First-principles data

According to r²SCAN, Ba$_{4}$PtSi$_{3}$ [Pmm2] has a R at λ = 450 nm of 41 %, a R at λ = 550 nm of 40 %, a R at λ = 633 nm of 40 % and a R at λ = 650 nm of 40 %. According to HSE, ordered AgInSe$_{1.25}$S$_{0.75}$ [P1] (+2% biaxial strain parallel to (001)) has a calculated direct gap E$_{g}$,dir of 1.262 eV, an energy difference ΔE with respect to the unstrained lattice of 4.715 meV/atom and an average in-plane stress (tensile positive) of 1.430 GPa. According to r²SCAN, Sc$_{3}$Ni$_{2}$Al$_{4}$ [P$\bar{6}$] has a bulk modulus B$_{0}$ of 106 GPa. At the HSE level, a configurationally random alloy of In$_{0.5}$Al$_{1.5}$O$_{3}$ [R$\bar{3}$c] shows a calculated electronic band gap of 5.29 eV. At the the study of a defect in HSE06 (with r2SCAN's lattice and size correction) level, antimony substituting for carbon in moissanite-6H (SiC) shows a HSE06 donor charge transition level below the conduction band minimum of 0.15 eV and a min(E$_{T}$ − E$_{V}$, E$_{C}$ − E$_{T}$) for the deepest defect level in HSE06 of 0.15 eV. According to r2SCAN+rVV10, Ba$_{3}$Rh$_{2}$Bi$_{4}$ [C2/m] has a ρ × λ (worst axis) of 142 ×10⁻¹⁶ Ω m². According to r²SCAN, YFe$_{10}$Si$_{2}$ [Immm] has a heat of formation of -0.19 eV per atom. According to r²SCAN, MnFe2Pt5 [Cmmm] has a Mn-projected spin moment magnitude from a calculation with spin-orbit coupling of 3.91 μB and a Fe-projected spin moment magnitude from a calculation with spin-orbit coupling of 3.51 μB. According to r2SCAN+U and HSE06, Mg(VO)$_{2}$(PO$_{4}$)$_{2}$ [C2/m] has a wavenumber ν̃ of the most intense IR line of 932 cm^-1, an IR intensity of the most intense mode of 2859 km/mol, an infrared intensity sum of 13471 km/mol and a frequency of the highest polar LO mode of 1295 cm^-1. According to r²SCAN, Zr$_{7}$O$_{8}$N$_{4}$ [P1] has a calculated electronic band gap of 3.26 eV. At the B3LYP level, α-SnSe [Pnma] shows an atomic volume of 33.5 Å3/atom. In the lab, SnSe (Fm-3m) shows a volume of 27.27 Å³/atom (diffraction). According to HSE06+SOC, holes in SrY2O4 [Fd-3m] has a 300 K Seebeck coefficient when doped to 1e+18 carriers per cubic centimeter of 724 μV K⁻¹, a 300 K Seebeck coefficient when doped to 1e+19 carriers per cubic centimeter of 526 μV K⁻¹, a 300 K Seebeck coefficient when doped to 1e+20 carriers per cubic centimeter of 330 μV K⁻¹ and a 300 K Seebeck coefficient when doped to 1e+21 carriers per cubic centimeter of 148 μV K⁻¹. At the MS-PBEl level, U3Si [I4/mmm] (started as C2/m) shows a heat of formation of -0.16 eV per atom. In the lab, U3Si (I4/mcm) shows a formation enthalpy of -100 kJ/mol (fluorine bomb calorimetry). According to r2SCAN+SOC, mobile electrons in Zn$_{2}$Sn$_{3}$O$_{8}$ [C2/m] has a 600 K Seebeck coefficient when doped to 1e+18 carriers per cubic centimeter of -404 μV K⁻¹, a 600 K Seebeck coefficient when doped to 1e+19 carriers per cubic centimeter of -214 μV K⁻¹ and a 600 K Seebeck coefficient when doped to 1e+20 carriers per cubic centimeter of -71 μV K⁻¹. At the r2SCAN+rVV10 shifted to the HSE06 gap level, Tl$_{4}$CdI$_{6}$ [P4/mnc] shows a calculated absorption threshold measured from the band-gap energy of 0.54 eV, a direct absorption edge (α = 10 μm⁻¹) of 3.50 eV, a linear absorption coefficient (direct transitions, 589 nm) of 0.00 per μm and a theoretical maximum power conversion efficiency of a 0.5 μm thick solar cell from direct absorption of 2.8 %. At the MPB, on r2SCAN with the gap of HSE06 level, tetragonal SrBi$_{2}$Ta$_{2}$O$_{9}$ shows a minimum center-to-center spacing of two waveguides at a wavelength of 450 nm of 592 nm. At the HLE17 level, the (10-10) surface of Hf5MoN6 [P-62m] (13.8 Å film) shows an electronic density of states near the Fermi level (within about 0.2 eV) of 0.402 states/eV per atom. At the r²SCAN level, BaSn3O4 [P-62c] (remark: signs depend on the cell's orientation) shows an ionic contribution to the clamped EO tensor element r$_{11}$ of -2.47 pm/V. According to r2SCAN+rVV10, BaTi(BO$_{3}$)$_{2}$ [R$\bar{3}$m] has a heat of formation of -3.09 eV per atom. According to vdW-DF-cx, HfSnS$_{4}$ [P$\bar{3}$m1] (+0.5% biaxial strain parallel to (0001)) has an atomic volume of 22.2 Å3/atom. At the r²SCAN level, LiSr$_{3}$OsO$_{6}$ [R$\bar{3}$c] shows an energy above the convex hull of 0.0 meV/atom, an atomisation energy per atom of 5.40 eV per atom, a ρ$_{calc}$ of 6.14 g cm⁻³ and a spin-orbit-corrected formation energy per atom of -2.475 eV per atom. According to DD-r2SCANH with spin-orbit coupling, Cd4ZnSe5 [R3m] has a DD-r²SCANH E$_{g}$(min. direct) − E$_{g}$(fundamental) of 0.00 eV. At the r2SCAN+rVV10 with HSE06 band edges level, F on Te's site in Te [R-3] (in the growth that favours it most) shows a formation energy (charge +1, Fermi level at VBM) of 0.88 eV and a formation energy (charge -1, Fermi level at VBM) of 1.22 eV. According to r²SCAN, Mg$_{2}$Ni$_{5}$P$_{3}$ [Cmc2$_{1}$] has a heat of formation of -0.53 eV per atom.